{"formula": "Ir3Si", "sg": "I4/mcm", "case": "+3% biaxial strain in the (001) plane", "xc": "MS1", "volume per atom [A^3/atom]": 13.9}
{"formula": "In2Zr4BN", "sg": "P-3m1", "xc": "r²SCAN", "volume per atom [A^3/atom]": 18.6}
{"formula": "KGeSb", "sg": "Pnma", "xc": "r2SCAN+rVV10", "volume per atom [A^3/atom]": 35.1}
{"formula": "AlIr4Ta3", "sg": "P4/mmm", "xc": "MACE-MPA-0 (machine-learned potential)", "volume per atom [A^3/atom]": 15.5}
{"formula": "UKS3", "sg": "Pm-3m", "xc": "r2SCAN+rVV10", "volume per atom [A^3/atom]": 27.6}
{"formula": "WZr3N4", "sg": "Pmm2", "xc": "PET-OMat-S (machine-learned potential)", "volume per atom [A^3/atom]": 11.5}
{"formula": "Zr3NiAu2Al3", "sg": "P-62m", "xc": "r²SCAN", "volume per atom [A^3/atom]": 17.6}
{"formula": "Ti2NbHfC4", "sg": "Pmm2", "xc": "GGA-PBEsol", "volume per atom [A^3/atom]": 10.8}
{"formula": "FeCoZnSi", "sg": "Pmma", "case": "2 + 2 superlattice", "xc": "PET-OMat-S (machine-learned potential)", "volume per atom [A^3/atom]": 11.3}
{"formula": "NiCo4Sc5", "sg": "P4/mmm", "xc": "GGA-PBEsol", "volume per atom [A^3/atom]": 14.6}
{"formula": "Mn3Sc2Si", "sg": "C2", "xc": "r²SCAN", "volume per atom [A^3/atom]": 16.4}
{"formula": "CuYF6", "sg": "R-3m", "xc": "r²SCAN", "volume per atom [A^3/atom]": 10.9}
{"formula": "ordered Cd0.5Hg0.5S", "sg": "I-42d", "xc": "HSE", "volume per atom [A^3/atom]": 25.8}
{"formula": "ZnCd3Mg2S6", "sg": "P2/m", "xc": "GGA-PBEsol", "volume per atom [A^3/atom]": 18.6}
{"formula": "SnMgBr6", "sg": "P312", "xc": "PBEsol+D3(BJ)", "volume per atom [A^3/atom]": 26.6}
{"formula": "orthorhombic Ta3N5", "xc": "PET-OMAD-S (machine-learned potential)", "volume per atom [A^3/atom]": 12.7, "lab value": "volume = 12.73 Å³/atom (diffraction)"}
{"formula": "Al2GaNP2", "sg": "Imm2", "case": "at 4.5 GPa", "xc": "PET-OMAD-S+D3(BJ) (machine-learned potential)", "volume per atom [A^3/atom]": 15.7}
{"formula": "CuYPbS3", "sg": "Pnma", "xc": "r2SCAN+rVV10", "volume per atom [A^3/atom]": 21.4}
{"formula": "B2NP", "sg": "P-4m2", "case": "+1% biaxial strain in the (001) plane", "xc": "r²SCAN", "volume per atom [A^3/atom]": 8.8}
{"formula": "Sc2CaSrO5", "sg": "P4/mmm", "xc": "r²SCAN", "volume per atom [A^3/atom]": 14.2}
{"formula": "ZnAg2GeSe2S2", "sg": "C2", "xc": "r2SCAN+rVV10", "volume per atom [A^3/atom]": 22.6}
{"formula": "Tl2MnVF6", "sg": "Fm-3m", "xc": "r2SCAN+U", "volume per atom [A^3/atom]": 15.0}
{"formula": "InRu3V2", "sg": "P4/mmm", "xc": "r2SCAN+rVV10", "volume per atom [A^3/atom]": 14.3}
{"formula": "In3GaTeSe2S", "sg": "P2/m", "xc": "HSE06+D3", "volume per atom [A^3/atom]": 29.5}